First-principles data

formula & symmetry & system & experiment & functional & remark & result \\
\hline
Ti₄NbGaTe₂ & C2/m & - & - & r²SCAN & - & bulk modulus 134 GPa \\
O3-NaRhO₂ & - & - & - & PET-OMAD-S (machine-learned potential) & without LO-TO splitting & highest Γ-point phonon frequency 512 1/cm \\
rhodium monotelluride & R3̄m & - & - & r2SCAN+rVV10 & - & mass per unit volume 8.78 g/cm3; cohesive energy of the solid 4.33 eV per atom; density of states at the Fermi energy 0.62 per eV per atom \\
NaMg₂In₄ & P4/mmm & - & - & r²SCAN & - & magnetic moment per atom 0.00 μB/atom \\
Ti2CS & P63/mmc & - & - & PET-OMat-S (machine-learned potential) & - & E_f -1.28 eV per atom \\
Tl4As2O7 & P-3m1 & - & - & r²SCAN & - & magnetic moment per atom 0.00 μB/atom \\
K₂WO₃S & C2/m & - & - & r²SCAN & - & atomic volume 20.6 Å^3/atom \\
Hf2PdSb3 & P-4m2 & - & - & r²SCAN & - & magnetic moment per atom 0.00 μB/atom \\
gallium(II) sulfide & - & two-dimensional (2D) nanosheet, 180°-twisted bilayer with S in the hollow position & - & HSE06@PBE & - & calculated E_g (direct) 2.992 eV \\
ordered Cd₀.₅Hg₀.₅S & P4̄m2 & -2.25% equibiaxial strain in (001) & - & GGA-PBE & - & strain-induced change in total energy 3.976 meV atom⁻¹; average in-plane stress (tensile positive) -1.043 GPa \\
Ti₂Ga₆SiC & R3̄m & wavelength: 532, thickness: 10 & - & GGA-PBEsol & - & metric chroma (C*) 3; solar absorptivity of a planar surface 17 %; light transmittance τ_v of a layer of thickness 10 nm under daylight illumination 10 %; width of the energy window where the principal components of Re ε differ in sign 0.00 eV; difference in %R between polarizations (λ = 532 nm) 12 points \\
YRuSi(001) surface & P4/nmm & - & - & RPBE & - & E_a(H₂(g) dissociative adsorption, RPBE) 0.23 eV; E_TS for H₂ dissociation in RPBE 0.23 eV; RPBE dissociative adsorption energy of H₂ (adjacent fragments) -0.25 eV \\
boron nitride & P6̄m2 & +1.5% equibiaxial strain in (0001) & - & rev-vdW-DF2 & - & out-of-plane strain ε_⊥ for the (0001) orientation 0.032 % \\
ordered HgSe₀.₅S₀.₅ & P4̄m2 & - & - & PET-OMAD-S (machine-learned potential) & - & alloy formation enthalpy from the F4̄3m parent compounds HgS and HgSe 4.548 meV atom⁻¹ \\
Ba2PaTiO6 & Fm-3m & - & - & r²SCAN & - & magnetic moment per atom 0.00 μB/atom \\
LiSrAs & P-6m2 & - & - & HSE & - & calculated band-gap energy 1.21 eV \\
NaHfSe2 & P-3m1 & - & - & r²SCAN & - & mass per unit volume 6.69 g/cm3; E_hull (compound itself excluded from the hull) 44 meV atom⁻¹; cohesive energy of the solid 4.56 eV per atom; density of states at the Fermi energy 0.42 per eV per atom \\
CuTlSe₂ & I4̄2d & - & - & PET-OMAD-S (machine-learned potential) & without LO-TO splitting & highest Γ-point phonon frequency 201 1/cm \\
MnSe & P63/mmc & +1.2% biaxial strain in the (11-20) plane & - & RPBE & not the ground state & electronic DOS in a window of about ±0.2 eV centered on the Fermi energy 0.670 states/eV per atom; ⟨v_F⟩ 4.085 10⁵ m/s; spin polarisation near the Fermi level 1.95 %; largest local magnetic moment (spin contribution) 3.677 μB \\
Na₂Mn(SO₄)F₂ & C2/m & - & - & r²SCAN & - & atomic volume 12.5 Å^3/atom \\
BaAu₂S₂ & I4/mmm & - & BaAu2S2 (I41/amd): volume = 26.10 Å³/atom (293 K, diffraction) & GGA-PBEsol & - & atomic volume 21.3 Å^3/atom \\
Rb₂CaSnPo₄ & I4̄2m & - & - & HSE & - & calculated band-gap energy 1.41 eV \\
Sc3AsSe2I2 & Immm & - & - & r²SCAN & - & electron effective mass 0.60 m₀ \\
BaPd₈P & Fm3̄m & - & - & GGA-PBEsol & - & magnetic moment per atom 0.00 μB/atom \\